First-principles data

optPBE-vdW gives GaInCoY2 in No. 8 an average DOS within approximately ±0.4 eV of the Fermi level of 0.748 states/eV per atom.

r²SCAN predicts that SnCoMn2 in No. 216 has an average DOS within approximately ±0.4 eV of the Fermi level of 0.784 states/eV per atom, a spin polarization P close to the Fermi level of -54.31 % and a largest atomic spin magnetic moment of 3.480 μB.

WC gives Ni_Fe (site 2 of 2) in Pt3CoFe2 in No. 123 (25% Ni-doped) an average DOS within approximately ±0.4 eV of the Fermi level of 1.101 states/eV per atom, a spin polarization P close to the Fermi level of -40.00 %, a total spin magnetic moment of the cell of 14.94 μB and a largest atomic spin magnetic moment of 2.937 μB.

r2SCAN+rVV10 predicts that Al4NiLaGe2 in No. 166 has an average DOS within approximately ±0.4 eV of the Fermi level of 0.221 states/eV per atom.

Measurements on CuO (C2/c) find a shear modulus of 47 GPa (polycrystal, measured elastic data extrapolated to full density) and a Young's modulus of 125 GPa (polycrystal, measured elastic data extrapolated to full density). r²SCAN predicts that CuO in No. 131 has an average DOS within approximately ±0.4 eV of the Fermi level of 0.569 states/eV per atom, a Voigt–Reuss–Hill shear modulus of 24.06 GPa, a modulus of elasticity (Hill average) of 68.86 GPa, an elastic constant C11 of 227.9 GPa, an elastic constant C12 of 88.47 GPa and an elastic constant C13 of 139.2 GPa.

PBEsol predicts that Zn6Au2AgTa3 in No. 65 has an average DOS within approximately ±0.4 eV of the Fermi level of 0.372 states/eV per atom, a Voigt–Reuss–Hill shear modulus of 55.99 GPa, a modulus of elasticity (Hill average) of 149.8 GPa, a Voigt-Reuss-Hill Poisson ratio ν_VRH of 0.338, a longitudinal acoustic velocity (polycrystalline average) of 4.202 km/s and a transverse acoustic velocity vT in polycrystalline form of 2.081 km/s.

MS-B86bl gives ordered Cs0.5Rb0.5F2 in No. 65 an average DOS within approximately ±0.4 eV of the Fermi level of 0.728 states/eV per atom.

HISS gives In_Ir in L12 Ir3V (sublattice concentration 1/24) an average DOS within approximately ±0.4 eV of the Fermi level of 0.339 states/eV per atom.

r²SCAN gives GaPd2CaSr in No. 3 (superlattice with a 2 + 2 repeat) an average DOS within approximately ±0.4 eV of the Fermi level of 0.453 states/eV per atom.

GAM gives S_Se in Ni3MnSe4 in No. 215 (sublattice concentration 1/16) (remark: doubtful: the average over energy may be far from the value at the Fermi level itself, and can even change the other way) an average DOS within approximately ±0.4 eV of the Fermi level of 0.732 states/eV per atom.

SOGGA11 gives Zr substituting for Ni (8-fold site) in Ti3Ni4 in R-3 (12.5% Zr) an average DOS within approximately ±0.4 eV of the Fermi level of 1.162 states/eV per atom.

PBEsol gives Ir2Mo5VZr4 in No. 38 ([100], [001] shear strain component = +3.6%) an average DOS within approximately ±0.4 eV of the Fermi level of 0.823 states/eV per atom, an elastic strain energy of 4.514 meV/atom and a shear component of the stress tensor of 2.353 GPa.

HISS predicts that Ag4Sc in No. 87 has an average DOS within approximately ±0.4 eV of the Fermi level of 0.282 states/eV per atom.

r2SCAN+rVV10 predicts that TiZr3Se2Te6 in No. 10 has an average DOS within approximately ±0.4 eV of the Fermi level of 0.297 states/eV per atom.

LDA gives Cl substituting for Se in Sc5PSe4 in I4/m (1 in 12) an average DOS within approximately ±0.4 eV of the Fermi level of 0.526 states/eV per atom.

BEEF-vdW gives Sn_Ni in Al3Ni in No. 62 (sublattice concentration 1/8) an average DOS within approximately ±0.4 eV of the Fermi level of 0.273 states/eV per atom.